First-principles data

With DFT (PBE), we obtain for AgCl [P63mc] a mean atomic volume of 27.7 Å3/atom. In the lab, AgCl (Fm-3m) shows a volume of 21.33 Å³/atom (diffraction).
With r2SCAN+U+rVV10, we obtain for Li3Mn2FeO6 [C2/m] a mean atomic volume of 9.0 Å3/atom.
Calculations on BaAlGeH [P3m1] (+1% biaxial strain in the (0001) plane) with BLYP yield a mean atomic volume of 23.7 Å3/atom. As measured, unstrained BaAlGeH (P3m1) has a volume of 21.32 Å³/atom (300 K, diffraction).
With r2SCAN+rVV10, we obtain for K4BeP2 [R-3m] a mean atomic volume of 31.6 Å3/atom. In the lab, it shows a volume of 32.36 Å³/atom (diffraction).
With DFT (PBE), we obtain for YAuIn [P-62m] a mean atomic volume of 23.2 Å3/atom. In the lab, it shows a volume of 22.24 Å³/atom (diffraction).
Calculations on C15 NaPt2 [Fd-3m] with DFT (PBEsol) yield a mean atomic volume of 17.4 Å3/atom. In the lab, NaPt2 (Fd-3m) shows a volume of 17.45 Å³/atom (diffraction).
With DFT (PBEsol), we obtain for B2 rhodium aluminide (at 3 GPa) a mean atomic volume of 12.9 Å3/atom.
Calculations on CuSeS [Pmn2_1] with r2SCAN meta-GGA yield a mean atomic volume of 17.9 Å3/atom.
With r2SCAN+rVV10, we obtain for tin diiodide [P-3m1] a mean atomic volume of 40.6 Å3/atom.
With DFT (PBEsol), we obtain for HfWRuC [P-6m2] a mean atomic volume of 13.6 Å3/atom.
With DFT (PBE), we obtain for ScAl [Fd-3m] a mean atomic volume of 19.6 Å3/atom.
Calculations on HfF2 [I4/mmm] with MACE-MPA-0 (machine-learned potential) yield a mean atomic volume of 12.3 Å3/atom.
With r2SCAN+rVV10, we obtain for lead metavanadate [C2/m] a mean atomic volume of 12.8 Å3/atom.
Calculations on Zn4TeSSe2 [P3m1] (-1% biaxial strain in the (0001) plane) with DFT-LDA yield a mean atomic volume of 21.6 Å3/atom.
Calculations on paramontroseite vanadium dioxide [Pnma] with r2SCAN meta-GGA yield a mean atomic volume of 10.5 Å3/atom. Experiment gives VO2 (Pnma) a volume of 11.21 Å³/atom (diffraction).
Calculations on cubic BAs [F-43m] (+2.4% uniaxial strain along [111]) with PBE+D3 yield a mean atomic volume of 14.0 Å3/atom. In the lab, unstrained BAs (F-43m) shows a volume of 13.63 Å³/atom (diffraction).
With r2SCAN+rVV10, we obtain for NaAlS2 [R-3m] a mean atomic volume of 17.7 Å3/atom.
Calculations on beta-WB [Cmcm] with DFT-LDA yield a mean atomic volume of 10.2 Å3/atom. Measurements on WB (I41/amd) find a volume of 10.27 Å³/atom (diffraction).
With r2SCAN+rVV10, we obtain for NbRuBi [P4mm] a mean atomic volume of 20.4 Å3/atom.
With r2SCAN meta-GGA, we obtain for In5Sn3 [Pmma] a mean atomic volume of 30.8 Å3/atom.
Calculations on yttrium hexaboride [Pm-3m] (at 2.5 GPa) with PET-OMAD-S (machine-learned potential) yield a mean atomic volume of 9.5 Å3/atom.
Calculations on ZIS [I-4] with r2SCAN+rVV10 yield a mean atomic volume of 23.6 Å3/atom. In the lab, ZnIn2S4 (R3m) shows a volume of 22.90 Å³/atom (diffraction).
With r2SCAN meta-GGA, we obtain for Sr2AuP [Fm-3m] a mean atomic volume of 26.5 Å3/atom.
With rigid-ion Morse (force field), we obtain for fluorite-type germania a mean atomic volume of 8.9 Å3/atom. In the lab, GeO2 (P42/mnm) shows a volume of 9.23 Å³/atom (diffraction).